## cubic MgVFe4 [No. 216]
r2SCAN meta-GGA results
energy above the hull (EAH): 116 meV/atom
cohesion energy: 4.14 eV per atom
electronic DOS g(EF): 0.32 per eV per atom
bare Sommerfeld coefficient: 4.50 mJ/(mol K²)
crystal density: 6.17 g cm⁻³

## monoclinic C6H6N4S2 [No. 14]
r2SCAN+rVV10 results
phonon entropy Sph(50 K): 25 J/(mol K)
phonon entropy Sph(100 K): 68 J/(mol K)
phonon entropy Sph(200 K): 144 J/(mol K)
phonon entropy Sph(298 K): 212 J/(mol K)
phonon entropy Sph(600 K): 387 J/(mol K)
phonon entropy Sph(1000 K): 558 J/(mol K)

## KGdS2 [R-3m]
r2SCAN+rVV10 results
phonon entropy Sph(50 K): 12.8 J/(mol K)
phonon entropy Sph(100 K): 43.6 J/(mol K)
phonon entropy Sph(200 K): 96.8 J/(mol K)
phonon entropy Sph(298 K): 132.8 J/(mol K)
phonon entropy Sph(600 K): 200.4 J/(mol K)
phonon entropy Sph(1000 K): 250.8 J/(mol K)

## tetragonal Ca2ZnAl [No. 123]
r2SCAN meta-GGA results
energy above the hull (EAH): 63 meV/atom
cohesion energy: 2.53 eV per atom
electronic DOS g(EF): 0.41 per eV per atom
bare Sommerfeld coefficient: 3.88 mJ/(mol K²)
crystal density: 2.84 g cm⁻³

## rock-salt SnAs [Fm-3m], spin-orbit: if heavy
Eliashberg theory (on r2SCAN's linear response, with PBEsol's spin-orbit correction) results
r2SCAN superconducting transition temperature from isotropic Eliashberg theory including any spin-orbit correction: 1.8 K
anisotropic Eliashberg Tc (r2SCAN, with any spin-orbit correction): 1.8 K
λe-ph: 0.56
ωln: 13.5 meV
Sommerfeld coefficient γ (r2SCAN, SOC-corrected where applicable): 2.28 mJ/(mol K²)
defect-free London length λL calculated with r2SCAN, including the spin-orbit correction if any: 28 nm
lab value: electron–phonon coupling constant = 0.62 (by McMillan's formula, from transport and heat capacity measurements), Sommerfeld coefficient = 2.66 mJ/(mol K²) (from 0.4 to 6 K, by thermal relaxation calorimetry, on a crystal)

## tetragonal CoNi2MgC [No. 123]
PBEsol+DMFT results
electronic specific-heat coefficient γ: 11.220 mJ/(mol K²)

## orthorhombic YTiB4 [No. 47], SL with (m, n) = (1, 1)
PBEsol+DMFT results
electronic specific-heat coefficient γ: 3.834 mJ/(mol K²)

## orthorhombic Sr2AuF6 [No. 64]
r2SCAN meta-GGA results
phonon entropy Sph(50 K): 26.1 J/(mol K)
phonon entropy Sph(100 K): 83.7 J/(mol K)
phonon entropy Sph(200 K): 189.0 J/(mol K)
phonon entropy Sph(298 K): 266.4 J/(mol K)
phonon entropy Sph(600 K): 414.9 J/(mol K)
phonon entropy Sph(1000 K): 527.4 J/(mol K)

## rhombohedral AuCrS2 [No. 166]
r2SCAN meta-GGA results
Cv(50 K): 24.4 J/(mol K)
Cv(100 K): 47.2 J/(mol K)
Cv(200 K): 76.8 J/(mol K)
Cv(298 K): 88.0 J/(mol K)
Cv(600 K): 96.4 J/(mol K)
Cv(1000 K): 98.4 J/(mol K)

## orthorhombic HgCdSSe [No. 25]
DFT (PBEsol) results
lowest zone-center optical phonon frequency (negative if imaginary): 28.99 1/cm
mean linear thermal expansivity at 300 K: 2.807 ppm/K
Grüneisen constant γ at 300 K: 0.321
Cp(300 K): 95.12 J/(mol K)
entropy S at T = 298.15 K: 173.52 J/(mol K)

## monoclinic CuCr2O5 [No. 15]
r2SCAN+U results
energy above the hull (EAH): 123 meV/atom
electronic DOS g(EF): 0.09 per eV per atom
bare Sommerfeld coefficient: 1.68 mJ/(mol K²)
crystal density: 5.19 g cm⁻³

## orthorhombic Mo3Rh3Pt2 [No. 47]
r2SCAN meta-GGA results
energy above the hull (EAH): 63 meV/atom
cohesion energy: 5.81 eV per atom
electronic DOS g(EF): 0.78 per eV per atom
bare Sommerfeld coefficient: 14.72 mJ/(mol K²)
crystal density: 14.01 g cm⁻³
DFT+SOC formation energy: -0.241 eV per atom